{"formula": "IrPdGe2", "sg": "Pmc2_1, No. 26", "xc": "r2SCAN", "Fermi-level DOS projected onto Ir 5d orbitals (per eV per Ir atom)": 0.18, "Fermi-level DOS projected onto Pd 4d orbitals (per eV per Pd atom)": 0.092, "Fermi-level DOS projected onto Ge 4s orbitals (per eV per Ge atom)": 0.028, "Fermi-level DOS projected onto Ge 4p orbitals (per eV per Ge atom)": 0.13}
{"formula": "Na5LuMo4O16", "sg": "I4_1/a, No. 88", "xc": "r2SCAN", "shortest Mo–O bond length [Å]": 1.74, "shortest Na–O bond length [Å]": 2.30, "shortest Lu–O bond length [Å]": 2.32}
{"formula": "MnCu5Au6", "sg": "P2/m", "xc": "r2SCAN", "V/N [Å3/atom]": 14.8}
{"formula": "TlCeMnS3", "sg": "Pnma", "xc": "r2SCAN", "Tl 6s PDOS per atom integrated over occupied states": 1.9, "occupied Tl 6s band centre relative to the VBM [eV]": -5.18, "Tl 6p PDOS per atom integrated over occupied states": 0.9, "Ce 5d PDOS per atom integrated over occupied states": 1.7, "Ce 4f PDOS per atom integrated over occupied states": 1.2, "occupied Ce 4f band centre relative to the VBM [eV]": -0.27}
{"formula": "Cd3Sn3BiAs2Sb3", "sg": "Cm", "xc": "GAM", "E_form [eV per atom]": 0.00}
{"formula": "TmAu4", "sg": "I4/m", "xc": "r2SCAN", "electronic density of states at the Fermi level N(EF) [per eV per atom]": 0.28}
{"formula": "wurtzite AlN", "sg": "P63mc", "case": "interstitial Cr", "xc": "HSE06", "full width at half maximum of the emission band at 300 K for hole capture at charge +1 [eV]": 0.61}
{"formula": "V4AuCuC2", "sg": "P-6m2", "case": "neutral V vacancy (site 1 of 2), 32-atom cell, from the pure elements", "xc": "HSE06", "remark": "doubtful: it includes the strain energy of another functional's geometry", "defect formation energy [eV]": 3.56}
{"formula": "PdCd2Cu2Au2", "sg": "Pmm2, No. 25", "case": "superlattice, 1/1 stacking", "xc": "r2SCAN", "D(E) averaged from about 0.4 eV below to about 0.4 eV above EF [states/eV per atom]": 0.298}
{"formula": "BiY2FeO6", "sg": "R3, No. 146", "xc": "G0W0+BSE", "remark": "not the ground state", "ground-state direct-exciton binding energy [eV]": 0.561, "spectral position of the lowest-energy bright exciton [eV]": 3.680, "BSE refractive index at 589 nm": 2.218}
{"formula": "Y2Cu3ZnAl4", "sg": "P-4m2", "xc": "r2SCAN", "plasma frequency [eV]": 5.50, "root-mean-square Fermi velocity [×10⁵ m/s]": 7.02, "ρλ [×10⁻¹⁶ Ω m²]": 12.0, "smallest principal plasma frequency [eV]": 4.96, "largest intraband plasma frequency [eV]": 5.75, "ρλ product along the best axis [×10⁻¹⁶ Ω m²]": 11.0}
{"formula": "Bi3Te", "sg": "Pmmn", "xc": "r2SCAN+rVV10", "real dielectric function ε1(633 nm)": -33, "imaginary permittivity ε″ at 633 nm": 8.0}
{"formula": "Sr3Pt2Sn7", "sg": "Cmmm, No. 65", "xc": "r2SCAN", "bare intraband plasma frequency ħω_p [eV]": 4.29, "minimum unscreened plasma energy over polarizations [eV]": 2.79, "lowest plasmon energy [eV]": 12.29, "−ε1/ε2 at 633 nm": 0.36, "fraction of incident sunlight absorbed by an opaque specimen [%]": 39, "daylight transmission at 10 nm thickness [%]": 29}
{"formula": "Sr2Cu4Al5", "sg": "Fmmm", "xc": "r2SCAN", "remark": "metallic, and in good metals electrons carry most of the heat", "Pugh's ductility index (B/G)": 1.82, "longitudinal sound velocity [km s⁻¹]": 5.04, "S-wave velocity VS [km s⁻¹]": 2.84, "mean sound velocity vm [km s⁻¹]": 3.16, "Debye temperature [K]": 352, "κ_min [W/(m K)]": 0.84}
{"formula": "Sr2MgAsP", "sg": "Cmc2_1, No. 36", "xc": "r2SCAN+rVV10", "a-axis electron effective mass [m₀]": 0.19, "electron effective mass along the c axis [m₀]": 0.75, "conduction-band effective mass along b [m₀]": 0.89}
{"formula": "Ti4Nb2Ge3C3", "sg": "C2/c, No. 15", "xc": "r2SCAN", "electronic density of states at the Fermi level N(EF) [per eV per atom]": 0.41}
{"formula": "Hf4Al2CF", "sg": "P-3m1", "xc": "PBEsol", "lowest Γ-point phonon frequency excluding acoustic modes (imaginary reported as negative) [cm^-1]": 49.74}
{"formula": "LaNi3Rh2", "sg": "Cmmm, No. 65", "xc": "PBEsol", "resistivity ρ at 300 K [μΩ·cm]": 26.2}
{"formula": "Li2Th(AsO4)2", "sg": "P2_1/c, No. 14", "xc": "r2SCAN", "energy above hull (E_hull) [meV atom⁻¹]": 1, "cohesive energy [eV per atom]": 5.20, "volumetric mass density [g/cm³]": 5.14, "formation energy with SOC [eV per atom]": -2.309}
{"formula": "Ba3BeZr6Cl18", "sg": "R-3c", "xc": "r2SCAN+rVV10", "electron eff. mass (ab plane) [m₀]": 14, "electron effective mass along the c axis [m₀]": 2.4}
{"formula": "MgGa2GeN4(110)", "sg": "Pmn2_1, No. 31", "xc": "r2SCAN", "valence band maximum below the vacuum level [eV]": 5.33}
{"formula": "Nb(110) on Sc2O3(110) (bixbyite structure)", "xc": "r2SCAN+rVV10 with HSE06 band edges", "n-type barrier height [eV]": 1.53}
{"formula": "RbKCu4Cl4I2", "sg": "Pm, No. 6", "case": "(100) plane strained biaxially by +1.5%", "xc": "PBEsol", "elastic strain energy [meV atom⁻¹]": 0.499, "average in-plane stress (tensile positive) [GPa]": 0.274}
{"formula": "Sc3Zn9Ga2", "sg": "Immm, No. 71", "xc": "r2SCAN", "real dielectric function ε1(633 nm)": -2.8, "imaginary permittivity ε″ at 633 nm": 19}
{"formula": "ilmenite NiTiO3", "sg": "R-3", "xc": "r2SCANh", "E_form [eV per atom]": -2.63, "experiment": "formation enthalpy -1202 kJ/mol (298 K, Kubaschewski's thermochemical tables)"}
{"formula": "germanium ditelluride", "sg": "I-42d, No. 122", "xc": "HSE06", "calculated energy band gap [eV]": 0.79, "experiment": "GeTe2 (amorphous): optical gap 0.85 eV (film, as-deposited by vacuum evaporation, Tauc plot)"}
{"formula": "HfIr3 on diamond(001)", "xc": "r2SCAN", "interfacial energy [J m-2]": 4.04}
{"formula": "Nb9WO25(10-1)", "sg": "C2, No. 5", "case": "terminated by O over Nb, O (out of NbO), half a plane of O, Nb (out of NbO), O, O and O", "xc": "r2SCAN+U", "surface energy γ [J m-2]": 0.93}
{"formula": "thallium(I) dihydrogen phosphite", "sg": "Pna2_1, No. 33", "case": "holes", "xc": "HSE06 with spin–orbit coupling", "maximum S²σ/τ at 300 K [×10¹⁰ W/(m K² s)]": 9.4, "maximum S²σ/τ at 600 K [×10¹⁰ W/(m K² s)]": 19, "maximum S²σ/τ at 900 K [×10¹⁰ W/(m K² s)]": 23}
{"formula": "La5PtSe4", "sg": "I4/mmm, No. 139", "xc": "r2SCAN", "superconducting gap Δ [meV]": 0.072, "London penetration length [nm]": 80, "coherence length [nm]": 820, "γ (with electron-phonon mass enhancement) [mJ/(K² mol of formula units)]": 20, "density of states at the Fermi level for both spins [per eV per atom]": 0.56, "plasma energy ħω_p [eV]": 3.0}
{"formula": "BaMgCoGa2", "sg": "P4/mmm, No. 123", "xc": "r2SCAN", "net magnetic moment μ [μB/atom]": 0.18}
{"formula": "BaSrHf2O6", "sg": "R3m, No. 160", "xc": "r2SCAN", "remark": "doubtful", "calculated energy band gap [eV]": 4.25}